Computed values

formula & symmetry & system & theory & remark & result & observed \\
\hline
Ru2SiO4 & Fd-3m & - & r²SCANh & - & formation energy from the elements -1.36 eV/atom & - \\
La2NiAl10 & I4/mmm & - & DFT (r2SCAN) & - & imaginary dielectric function ε$_2$ (interband only) at 0.5 eV 65; imaginary dielectric function ε$_2$ (interband only) at 0.75 eV 48; imaginary dielectric function ε$_2$ (interband only) at 1 eV 37; imaginary dielectric function ε$_2$ (interband only) at 1.25 eV 32; imaginary dielectric function ε$_2$ (interband only) at 1.5 eV 35; imaginary dielectric function ε$_2$ (interband only) at 2 eV 28 & - \\
cubic InMnRh$_2$ & Fm$\bar{3}$m & - & DFT (r2SCAN) & - & single-crystal elastic constant C11 245 GPa; single-crystal elastic constant C12 139 GPa; single-crystal elastic constant C44 103 GPa & - \\
ZrSiO$_4$ glass & - & O$_\text{i}$ center, mean across sites & DFT (r2SCAN) & the same calculation in HSE06 failed its lab check; a learned potential made the glass & donor level (+1/0) above E$_v$ 0.50 eV; acceptor level (0/-1) above E$_v$ 1.68 eV; double acceptor level (-1/-2) above E$_v$ 0.81 eV; transition level (0/-2) above E$_v$ 1.24 eV & - \\
orthorhombic Ni$_4$Sr$_3$Ge$_4$ & Immm & - & DFT (r2SCAN) & - & width of the photon-energy range with hyperbolic dispersion 0.00 eV; avg. Im ε$_{inter}$ for λ from 800 to 2500 nm 30 & - \\
Ti4Mo3Rh & Pmmm & - & DFT (r2SCAN) & metallic, and in good metals electrons carry most of the heat & κ$_e$ (Wiedemann–Franz, 300 K) 24 W/m·K; Pugh ratio (K/G) 4.70; speed of sound (longitudinal) 5.55 km s⁻¹; transverse wave speed c$_T$ 2.26 km s⁻¹; v$_m$ 2.56 km s⁻¹; Θ$_D$ 306 K; minimum lattice thermal conductivity κ$_{min}$ 0.91 W/m·K & - \\
monoclinic V$_2$BaF$_{12}$ & C2 & - & r²SCAN+rVV10 & - & single-crystal elastic constant C46 -0.3 GPa & - \\
tetragonal SnNiN$_2$ & I$\bar{4}$2d & - & DFT (r2SCAN) & doubtful: a missing or small moment may come from starting with too little spin, or none & density of electronic states g(E) within roughly 0.4 eV on either side of the Fermi level 0.681 states/eV per atom & - \\
Suzuki-type CdNa$_6$Cl$_8$ & - & Li$_\text{Cd}$ center & DD-RSH-CAM & - & donor level (+1/0) above E$_v$ 2.10 eV; donor level (+1/0) below E$_c$ 5.99 eV; acceptor level (0/-1) above E$_v$ 2.18 eV; acceptor level (0/-1) below E$_c$ 5.92 eV & - \\
Rn & P63/mmc & at 3 GPa & HSE06+D3 & - & unit-cell edge length a 4.113 Å; lattice constant c 6.718 Å; crystal density 7.492 g/cm3; average nearest-neighbor distance 4.113 Å; mean Rn-site bond distance (CN = 12) 4.113 Å & - \\
monoclinic InAg$_5$F$_8$ & C2/m & - & DFT (r2SCAN) & - & dE_g/dP 12.6 meV/GPa; theoretical dE_g/d ln V -0.52 eV; theoretical logarithmic volume derivative of the minimum direct bandgap -0.57 eV; B 41.5 GPa & - \\
BaCa2Al9 & R-3m & - & DFT (r2SCAN) & - & L* value 84; a* value 2; CIELAB b* 0.00; CIELAB chroma C* 2 & - \\
MAX-phase InZr$_2$N & - & dilute solid solution of gallium & DFT (r2SCAN) & it replaces In & enthalpy of dissolution per solute atom at saturation 0.46 eV; misfit volume ΔV -4.6 Å³ per solute atom & - \\
film of CoSi$_2$ on In$_2$AsP(110) & - & - & DFT (r2SCAN) & - & interfacial energy 1.40 J/m^2 & - \\
Ni7O8 & Cmmm & - & r²SCAN+U & - & decomposition energy (negative if stable) 23 meV per atom & - \\
Zr3O3N2 & Cmcm & O vacancy, site 8f at 0 0.04 0.12 & DD-RSH-CAM & further charges may be stable & double donor level (+2/+1) above E$_v$ 2.79 eV; double donor level (+2/+1) below E$_c$ 2.02 eV; donor level (+1/0) above E$_v$ 3.38 eV; donor level (+1/0) below E$_c$ 1.44 eV & - \\
ZnSe & - & Hf migration by the interstitial mechanism, zinc-blende, charge +4 & RPA+ on HSE06's orbitals & In r2SCAN a form with the displaced host atom further from the guest, or the host further rearranged, lies up to 0.1 eV below the lowest compact form; this method missed its lab check & activation energy for 3D migration 0.95 eV & - \\
rhombohedral Mn$_4$ZnF$_{10}$ & R$\bar{3}$m & - & r²SCAN+U & - & dE_g/dP 3.4 meV/GPa; theoretical dE_g/d ln V -0.40 eV; theoretical logarithmic volume derivative of the minimum direct bandgap -0.44 eV; normalized volume derivative of the magnetic moment, (V/M)(dM/dV) 0.05; B 119 GPa & - \\
Mo3Cr2MnB4 & Pm & - & DFT (r2SCAN) & - & average volume per atom 10.2 Å^3/atom & - \\
monoclinic Ga$_2$Ag$_2$Se$_3$S & C2 & conduction electrons & HSE06 + spin-orbit coupling & - & (S²σ/τ)_max at T = 300 K 1.5 ×10¹⁰ W/(m K² s); (S²σ/τ)_max at T = 600 K 4.1 ×10¹⁰ W/(m K² s); (S²σ/τ)_max at T = 900 K 7.3 ×10¹⁰ W/(m K² s) & - \\
geikielite (MgTiO3) & R-3 & - & Meep, on r²SCAN with the gap of HSE06 & - & flat-lens zone efficiency at λ = 532 nm 31.3 % & - \\
orthorhombic AlScN$_2$ & Pmc2$_1$ & conduction electrons & HSE06 + spin-orbit coupling & - & S at carrier concentration 1e+18 cm⁻³ and T = 900 K -729 μV/K; S at carrier concentration 1e+19 cm⁻³ and T = 900 K -531 μV/K; S at carrier concentration 1e+20 cm⁻³ and T = 900 K -336 μV/K; S at carrier concentration 1e+21 cm⁻³ and T = 900 K -161 μV/K & - \\
orthorhombic FeSrN$_3$ & Cmcm & - & DFT (r2SCAN) & - & Bader volume averaged over Sr sites 17.6 Å3; Bader volume averaged over Fe sites 9.9 Å3; Bader volume averaged over N sites 13.8 Å3 & - \\
monoclinic Ta$_2$SnO$_6$ & C2/m & - & DFT (r2SCAN) & - & m*$_{DOS}$ (electrons) 2.1 m₀; effective DOS N$_c$ (T = 300 K) 7.5e+19 cm⁻³; energy separation between the two lowest conduction bands 0.24 eV; hole effective mass m$_p$* 1.9 m₀; density-of-states mass m$_d$* for holes 3.5 m₀; valence band effective density of states N$_v$ at 300 K 1.6e+20 cm⁻³ & - \\
cubic spinel Zn2GeO4 & Fd-3m & - & DFT (r2SCAN) & - & average volume per atom 10.3 Å^3/atom & Zn2GeO4 (R-3): volume = 13.41 Å³/atom (diffraction) \\
pyrite-type CdS$_2$ & Pa$\bar{3}$ & - & DFT (r2SCAN) & - & electron Fröhlich parameter α$_e$ 1.28; electron polaron binding energy 33 meV; polaronic electron mass 0.71 m₀; Fröhlich polaron coupling constant for holes 1.41; binding energy E$_{pol}$ of a hole polaron 37 meV; polaron mass for holes 0.79 m₀ & - \\
tetragonal CoMoEuP$_2$ & I$\bar{4}$m2 & - & DFT (r2SCAN) & doubtful: it relaxed to a cell whose proportions differ from the given one's by over 8% & softest optical mode frequency at q = 0 (negative if unstable) 82.36 1/cm & - \\
Ta$_2$Se & - & neutral V$_\text{Ta}$ center (13-fold site) in a sheet, Se-rich limit, 54-atom supercell & hybrid DFT (HSE06) & doubtful: it includes the strain energy of another functional's geometry & E$_{form}$ -0.54 eV & - \\
CdCl$_2$/Bi$_2$Te$_3$ heterobilayer & - & - & HSE06 with r²SCAN's spin-orbit shift & - & theoretical band gap of CdCl$_2$ 5.39 eV & - \\
orthorhombic Ca$_3$GeO$_4$Cl$_2$ & Pnma & - & DFT (r2SCAN) & - & Ca RMS displacement per axis at 298 K 0.101 Å; Ge RMS displacement per axis at 298 K 0.077 Å; O RMS displacement per axis at 298 K 0.098 Å; Cl RMS displacement per axis at 298 K 0.151 Å & - \\
tetragonal WCs$_3$F$_6$ & P4/mnc & - & hybrid DFT (HSE06) & - & theoretical minimum direct energy gap 2.65 eV & - \\
PuHICl & R3m & - & r²SCAN+rVV10 & - & energy above the hull (EAH) 4 meV per atom; atomization energy per atom 3.75 eV/atom; crystal density 6.96 g/cm3; formation energy E$_f$ calculated with spin–orbit coupling (SOC) -1.525 eV/atom & - \\